- HfGe (Cmcm): PBEsol calculated band gap 0.00 eV; vs measured: HfGe (Pnma): band gap = 0 eV (metallic, no gap)
- Mg3PtAg2 (P-3m1): r2SCAN states at the Fermi level per eV per atom of its element (Pt 5d) 0.20, states at the Fermi level per eV per atom of its element (Ag 4d) 0.031
- tetragonal Ru2Ge3, electron carriers: HSE06 with spin–orbit coupling Seebeck coefficient at 900 K (doping 1e+18 per cm³) 213 μV/K, Seebeck coefficient at 900 K (doping 1e+19 per cm³) -504 μV/K, Seebeck coefficient at 900 K (doping 1e+20 per cm³) -416 μV/K, Seebeck coefficient at 900 K (doping 1e+21 per cm³) -220 μV/K
- rhombohedral CaSb2SnO6 (R3, rhombohedral), [1-100], [0001] shear strain component = +0.75%: optB88-vdW calculated smallest direct gap 3.171 eV
- zircon-type HfSiO4, La_{Hf}-V_{O} associate: HSE06 transition level above valence band (+2/+1) 0.14 eV, transition level below conduction band (+2/+1) 7.10 eV, transition level above valence band (+1/-1) 3.69 eV, transition level below conduction band (+1/-1) 3.55 eV, transition level above valence band (-1/-2) 6.61 eV, transition level below conduction band (-1/-2) 0.63 eV
- UMo5O16 (P2): r²SCAN+U bulk modulus 125 GPa
- rhombohedral YNiAuZn (R3m, rhombohedral): LDA (remark: doubtful: it includes the strain energy of another functional's geometry) energy of formation -0.50 eV/atom
- monoclinic Ta6Mo2Os (C2/m, monoclinic): r2SCAN states at the Fermi level 0.44 per eV per atom
- monoclinic La2AgZn2 (C2/m, monoclinic): r2SCAN unscreened plasma energy of free electrons 2.46 eV, least unscreened plasma energy over polarisations 2.32 eV, lowest plasmon 11.58 eV, plasmonic quality −ε1/ε2 at 633 nm 0.58, sunlight absorbed by an opaque piece 36 %, daylight through a 10 nm film 29 %
- BaBiO2(NO3) (Cm): r2SCAN powder d 2.88 pm/V, largest d with pump and harmonic polarised alike 4.50 pm/V, Miller ratio 0.213 pm/V
- cubic ordered Rb0.75K0.25F (Pm-3m, cubic): r2SCAN energy above hull 11 meV/atom, cohesive energy 3.70 eV/atom, density 3.57 g/cm³
- orthorhombic ordered Sn0.25Ge0.75O2(001) slab (Immm, orthorhombic), terminated by 2 O, with SnGe3O4 beneath: r2SCAN surface energy 1.16 J/m2
- monoclinic V3O5F3 (Cc, monoclinic): r²SCAN+U shifted to the HSE06 gap refractive index at 589 nm (along b) 2.35, refractive index at 589 nm (at 22° from c) 2.60, refractive index at 589 nm (at 21° from a) 2.66
- Cu2CdGeTeS3 (Cm): r²SCAN+rVV10 density 5.18 g/cm³, energy above competing phases 39 meV/atom, cohesive energy 3.58 eV/atom
- DySe2 (P4/nmm), electrons: r²SCAN with spin–orbit coupling (remark: The undoped crystal's own electrons and holes change the coefficient by 10 μV/K or more up to 10²¹ per cm³ at 300 K, up to 10²¹ at 600 K and up to 10²¹ at 900 K, and the second set's often at heavier doping and lower temperature too. Those values, of which some even have their sign reversed, hang on the overlap, and on giving electrons and holes the same relaxation time. r2SCAN can close a real gap) Seebeck coefficient at 300 K (doping 1e+18 per cm³) 0 μV/K, Seebeck coefficient at 300 K (doping 1e+19 per cm³) 0 μV/K, Seebeck coefficient at 300 K (doping 1e+20 per cm³) 0 μV/K, Seebeck coefficient at 300 K (doping 1e+21 per cm³) 1 μV/K
- tetragonal Mn2TiGa (P4/mmm, tetragonal): r2SCAN volume 13.6 Å³/atom
- orthorhombic LaTiTaO6 (Pna2_1, orthorhombic): r2SCAN highest polar longitudinal frequency 853 cm-1
- monoclinic CuGeF4 (C2/c, monoclinic), in the unit cell of MnGeF4: r2SCAN net moment 0.17 μB/atom
- monoclinic Na2YPuO4 (P2/m, monoclinic): HSE06 calculated least direct gap 2.69 eV
- hexagonal ordered BaTe0.5S0.5 (P6_3/mmc, hexagonal): r²SCAN+rVV10 (remark: without LO-TO splitting) top optical phonon 226 cm-1
- FrAgCu2TeSe (Cm), 1 + 1 superlattice: TASK mean electron mass 0.56 m_e
- monoclinic Ca2ScWO6 (P2_1/c, monoclinic): r²SCAN+U elastic constant (C44) 73.9 GPa, elastic constant (C55) 80.4 GPa, elastic constant (C66) 103 GPa, elastic constant (C15) 1.1 GPa, elastic constant (C25) 5.5 GPa, elastic constant (C35) -11.0 GPa
- Sr2MnZrS5 (Cmc21), (130) surface, ending in 2 S over S, from the bulk band edges: r2SCAN surface ionization energy 5.54 eV
- orthorhombic GdIrAl2 (Cmcm, orthorhombic): r2SCAN largest atomic moment 7.12 μB, magnetisation 1.14 T, size of the spin polarisation at Fermi level 16 %, lead of parallel spins over the best other order 22 meV per magnetic atom
- BiTi8O7(010) on PbI2(0001) [4H polytype]: r²SCAN+rVV10 shortest distance across 3.17 Å, interface dipole -0.486 eV
- Rb2NiF4 (I4/mmm): HSE06 calculated least direct gap 6.29 eV
- cubic NiAlGe (F-43m, cubic), ε_[110] = +1.6%, uniaxial: rev-vdW-DF2 lowest optical phonon at the zone centre (negative if imaginary) 186.9 cm⁻¹
- LiMgPdSn-type MnFeCoGa, 1:1 superlattice: r2SCAN density 8.255 g/cm³, mean distance to the nearest neighbour 2.501 Å, lattice constant a 5.775 Å, mean distance from Mn to its 8 nearest neighbours 2.501 Å, mean distance from Fe to its 8 nearest neighbours 2.501 Å; vs measured: MnFeCoGa (F-43m): a = 5.81 Å (powder XRD)
- monoclinic MnPdRuO6 (C2/c, monoclinic): r²SCAN+U field gradient Vzz (Mn) -2.44 ×10²¹ V/m², field gradient's asymmetry (Mn) 0.67, quadrupole coupling size (Mn) 19.4 MHz, highest NQR line (Mn) 5.43 MHz, field gradient Vzz (Ru) 2.56 ×10²¹ V/m², field gradient's asymmetry (Ru) 0.75
- tetragonal Pb4Ga4GeS12 (P-42_1c, tetragonal): PBE volume 25.1 Å³/atom; vs measured: volume = 23.43 Å³/atom (293 K, diffraction)
- orthorhombic Th5GeSe4 (Immm, orthorhombic): r²SCAN+rVV10 interband ε2 (3 eV) 7.9, interband ε2 (5 eV) 4.6
- orthorhombic BaNiGe(001) slab (Cmce, orthorhombic), 15.4 Å thin film: r²SCAN+rVV10 work function 3.95 eV